{"formula": "α-CuInSe2", "lab value": "linear thermal expansion coefficient 6.6 10⁻⁶/K (chalcopyrite, 300 K), standard entropy 158.2 J/(mol K) (298.15 K, adiabatic calorimetry)", "xc": "PET-OMAD-S (machine-learned potential)", "lowest optical-branch frequency at the BZ center (negative for an imaginary mode) [cm⁻¹]": 53.45, "average linear thermal expansion coefficient at 300 K [10⁻⁶/K]": 6.786, "Grüneisen constant γ at 300 K": 0.742, "CP(T = 300 K) [J/(mol K)]": 96.12, "standard entropy at 298.15 K [J/(mol K)]": 162.24}
{"formula": "LiCu2Al", "sg": "Fm-3m", "xc": "PBEsol", "lowest optical-branch frequency at the BZ center (negative for an imaginary mode) [cm⁻¹]": 135.7, "average linear thermal expansion coefficient at 300 K [10⁻⁶/K]": 17.68, "Grüneisen constant γ at 300 K": 1.732, "CP(T = 300 K) [J/(mol K)]": 90.76, "standard entropy at 298.15 K [J/(mol K)]": 111.80}
{"formula": "YScAlN3", "sg": "P3m1", "xc": "PBEsol", "lowest optical-branch frequency at the BZ center (negative for an imaginary mode) [cm⁻¹]": 146.5, "average linear thermal expansion coefficient at 300 K [10⁻⁶/K]": 8.984, "linear thermal expansion coefficient perpendicular to the c axis at 300 K [10⁻⁶/K]": 8.976, "linear thermal expansion coefficient parallel to the c axis at 300 K [10⁻⁶/K]": 8.999, "Grüneisen constant γ at 300 K": 1.925, "CP(T = 300 K) [J/(mol K)]": 117.00}
{"formula": "MoAlB MAB phase", "sg": "Cmcm", "lab value": "linear thermal expansion coefficient 9.5 10⁻⁶/K (polycrystal, 298 to 1573 K, push-rod dilatometry), standard entropy 53.31 J/(mol K) (layered orthorhombic MoAlB, ceramic, 298 K, relaxation calorimetry)", "xc": "PBEsol", "lowest optical-branch frequency at the BZ center (negative for an imaginary mode) [cm⁻¹]": 177.8, "average linear thermal expansion coefficient at 300 K [10⁻⁶/K]": 6.725, "Grüneisen constant γ at 300 K": 1.598, "CP(T = 300 K) [J/(mol K)]": 58.20, "standard entropy at 298.15 K [J/(mol K)]": 51.63}
{"formula": "CsYTe2", "sg": "R-3m", "xc": "PET-OMAD-S (machine-learned potential)", "lowest optical-branch frequency at the BZ center (negative for an imaginary mode) [cm⁻¹]": 54.07, "average linear thermal expansion coefficient at 300 K [10⁻⁶/K]": 17.13, "linear thermal expansion coefficient perpendicular to the c axis at 300 K [10⁻⁶/K]": 15.56, "linear thermal expansion coefficient parallel to the c axis at 300 K [10⁻⁶/K]": 20.25, "Grüneisen constant γ at 300 K": 1.346, "CP(T = 300 K) [J/(mol K)]": 100.00}
{"formula": "InAlN2", "sg": "R3m", "xc": "PBEsol", "lowest optical-branch frequency at the BZ center (negative for an imaginary mode) [cm⁻¹]": 139.2, "average linear thermal expansion coefficient at 300 K [10⁻⁶/K]": 3.856, "linear thermal expansion coefficient perpendicular to the c axis at 300 K [10⁻⁶/K]": 4.351, "linear thermal expansion coefficient parallel to the c axis at 300 K [10⁻⁶/K]": 2.865, "Grüneisen constant γ at 300 K": 0.816, "CP(T = 300 K) [J/(mol K)]": 71.24}
{"formula": "MgNiAs", "sg": "F-43m", "xc": "PET-OMAD-S (machine-learned potential)", "lowest optical-branch frequency at the BZ center (negative for an imaginary mode) [cm⁻¹]": 182.7, "average linear thermal expansion coefficient at 300 K [10⁻⁶/K]": 14.46, "Grüneisen constant γ at 300 K": 1.867, "CP(T = 300 K) [J/(mol K)]": 70.89, "standard entropy at 298.15 K [J/(mol K)]": 90.90}
{"formula": "TiNiSb", "sg": "F-43m", "xc": "PET-OMAD-S (machine-learned potential)", "lowest optical-branch frequency at the BZ center (negative for an imaginary mode) [cm⁻¹]": 210.1, "average linear thermal expansion coefficient at 300 K [10⁻⁶/K]": 12.36, "Grüneisen constant γ at 300 K": 2.031, "CP(T = 300 K) [J/(mol K)]": 72.03, "standard entropy at 298.15 K [J/(mol K)]": 98.52}
{"formula": "half-Heusler ScNiSb", "sg": "F-43m", "xc": "PET-OMAD-S (machine-learned potential)", "lowest optical-branch frequency at the BZ center (negative for an imaginary mode) [cm⁻¹]": 195.0, "average linear thermal expansion coefficient at 300 K [10⁻⁶/K]": 10.75, "Grüneisen constant γ at 300 K": 1.636, "CP(T = 300 K) [J/(mol K)]": 71.07, "standard entropy at 298.15 K [J/(mol K)]": 92.55}
{"formula": "BaAlSiH", "sg": "P3m1", "xc": "PBEsol", "lowest optical-branch frequency at the BZ center (negative for an imaginary mode) [cm⁻¹]": 146.3, "average linear thermal expansion coefficient at 300 K [10⁻⁶/K]": 11.49, "linear thermal expansion coefficient perpendicular to the c axis at 300 K [10⁻⁶/K]": 6.849, "linear thermal expansion coefficient parallel to the c axis at 300 K [10⁻⁶/K]": 20.76, "Grüneisen constant γ at 300 K": 1.142, "CP(T = 300 K) [J/(mol K)]": 74.36}
{"formula": "GaAlN2", "sg": "P-4m2", "xc": "PET-OMAD-S (machine-learned potential)", "lowest optical-branch frequency at the BZ center (negative for an imaginary mode) [cm⁻¹]": 156.0, "average linear thermal expansion coefficient at 300 K [10⁻⁶/K]": 3.529, "Grüneisen constant γ at 300 K": 0.783, "CP(T = 300 K) [J/(mol K)]": 66.88, "standard entropy at 298.15 K [J/(mol K)]": 54.72}
{"formula": "CdZn2S3", "sg": "I-4m2", "xc": "PBEsol", "lowest optical-branch frequency at the BZ center (negative for an imaginary mode) [cm⁻¹]": 60.48, "average linear thermal expansion coefficient at 300 K [10⁻⁶/K]": 5.977, "Grüneisen constant γ at 300 K": 0.716, "CP(T = 300 K) [J/(mol K)]": 136.98, "standard entropy at 298.15 K [J/(mol K)]": 190.44}